DFT results

When orthorhombic YbRhAl (Pnma, #62) is calculated with r²SCAN, the volume is 18.7 Å³ per atom. Experiment gives YbRhAl (Pnma) a volume of 18.35 Å³/atom (293 K, diffraction).
When negative charge carriers (e⁻) in trigonal BaCa(SO<sub>4</sub>)<sub>2</sub> (P-3m1, #164) is calculated with r2SCAN with spin–orbit coupling, the Seebeck coefficient at 300 K (doping 1e+18 per cm³) is -443 μV/K, the Seebeck coefficient at 300 K (doping 1e+19 per cm³) is -250 μV/K, the Seebeck coefficient at 300 K (doping 1e+20 per cm³) is -90 μV/K and the Seebeck coefficient at 300 K (doping 1e+21 per cm³) is -20 μV/K.
When rhombohedral SrCoF<sub>6</sub> (R-3, #148) is calculated with r2SCAN+U shifted to the HSE06 gap, the refractive index at long wavelengths is 1.64, the electronic permittivity is 2.70, the refractive index at 589 nm is 1.68, the birefringence at long wavelengths is 0.001, the birefringence at 589 nm is 0.001 and the Abbe number is 24.
We ran PBEsol on tetragonal MnIr<sub>3</sub>Al<sub>2</sub> (P4/mmm, #123) (remark: not the ground state; without LO-TO splitting) and found that its highest zone-center phonon is 416 cm⁻¹.
We ran r2SCAN+rVV10 on F-43m ZnS(111)A on P41212 TeO2(110) and found that its work of separation is 0.959 J/m², its shortest distance across is 1.90 Å and its interface dipole is -0.0591 eV.
When monoclinic Zn<sub>4</sub>Al<sub>3</sub> (C2/m, #12) is calculated with r²SCAN, the resistivity times mean free path along worst axis is 10.3 ×10⁻¹⁶ Ω m².
We ran r²SCAN on monoclinic V<sub>5</sub>Ru<sub>2</sub> (C2/m, #12) and found that its wavelength (dip in reflectance) is 520 nm and its reflectance (dip in reflectance) is 59 %.
When monoclinic BaSr<sub>5</sub>O<sub>6</sub> (C2/m, #12) is calculated with r²SCAN, the electron density of states mass is 1.0 m_e, the effective density of conduction states at 300 K is 2.7e+19 per cm³, the distance to the next conduction band is 0.84 eV, the hole mass is 1.3 m_e, the hole density of states mass is 5.9 m_e and the effective density of valence states at 300 K is 3.6e+20 per cm³.
When orthorhombic Pd<sub>4</sub>SnSb<sub>3</sub> (Imm2, #44) is calculated with r²SCAN, the electrons per atom (filled shells, Pd 4d) is 9.3, the band centre from the Fermi level (filled shells, Pd 4d) is -3.62 eV, the electrons per atom (filled shells, Sn 5s) is 1.5, the band centre from the Fermi level (filled shells, Sn 5s) is -7.53 eV, the electrons per atom (filled shells, Sn 5p) is 2.5 and the band centre from the Fermi level (filled shells, Sn 5p) is -3.34 eV.
When Am2 Cu1 Rb1 S4 (No. 63) is calculated with HSE06, the calculated least direct gap is 0.67 eV.
We ran r²SCAN on tetragonal Mg<sub>4</sub>PbSi (P4/mmm, #123) and found that its volume is 23.8 Å³ per atom.
When monoclinic RhIr<sub>2</sub>Ga<sub>8</sub> (C2/m, #12) is calculated with r²SCAN, the absorption of a small sphere in water (400 to 700 nm) is 12 μm²/μm³ and the absorption of a small sphere in water (700 to 1350 nm) is 5.0 μm²/μm³.
We ran r2SCAN shifted to the HSE06 gap on cubic AlAsTe (P2<sub>1</sub>3, #198) and found that its refractive index at long wavelengths is 3.73, its electronic permittivity is 13.9, its refractive index at 589 nm is 4.99, its onset of direct absorption at 1 per μm is 1.93 eV, its calculated onset above band gap is 1.03 eV and its onset of direct absorption at 10 per μm is 2.18 eV.
We ran r²SCAN on Sc2Mn3Ni (P63/mmc) and found that its log moment slope with log volume is 1.13 and its hydrostatic bulk modulus is 79.2 GPa.
We ran r²SCAN on monoclinic Cs<sub>3</sub>KCu<sub>2</sub>As<sub>2</sub> (Pm, #6) and found that its r2SCAN gap without the coupling is 1.04 eV.
We ran r²SCAN on trigonal PbBi<sub>2</sub>O<sub>6</sub> (P-31m, #162) and found that its formation energy is -0.99 eV per atom.
When B1 SrO is calculated with r²SCAN, the band edge's slope at 300 K (conduction edge at a fixed lattice) is -0.06 meV/K, the band edge's zero point shift (conduction edge at a fixed lattice) is -124 meV and the band edge's shift at 300 K (conduction edge at a fixed lattice) is -125 meV.
When Sb replacing Te in monoclinic InSiTe<sub>3</sub> (C2/m, #12) (site 8j at 0.24 0.17 0.74) is calculated with r2SCAN+rVV10 with HSE06 band edges, the emission width at 300 K (electron capture at charge 0) is 0.20 eV.
We ran r2SCAN+rVV10 on CuBe2Cl6 (C2/c) and found that its magnetic moment is 0.00 μB per atom.
When monoclinic Sr<sub>2</sub>ZnNpO<sub>6</sub> (C2/m, #12) is calculated with HSE06, the calculated band gap is 3.77 eV.
When K(NH3)2NH2 (C2221) is calculated with r2SCAN+rVV10 (remark: without LO-TO splitting), the highest zone-center phonon is 3474 cm⁻¹.
We ran PBEsol on rhombohedral LaAuO<sub>2</sub> (R-3m, #166) (at 12 GPa) and found that its volume is 17.2 Å³ per atom.
We ran r2SCAN+rVV10 on K3MnPu2Se6 (C2/m) and found that its band centre from the Fermi level (filled shells, Pu 5f) is -1.40 eV, its electrons per atom (filled shells, Se 4p) is 4.8 and its band centre from the Fermi level (filled shells, Se 4p) is -2.48 eV.
We ran r²SCAN on cubic ZrRhSb (F-43m, #216) and found that its static dielectric constant is 21.7.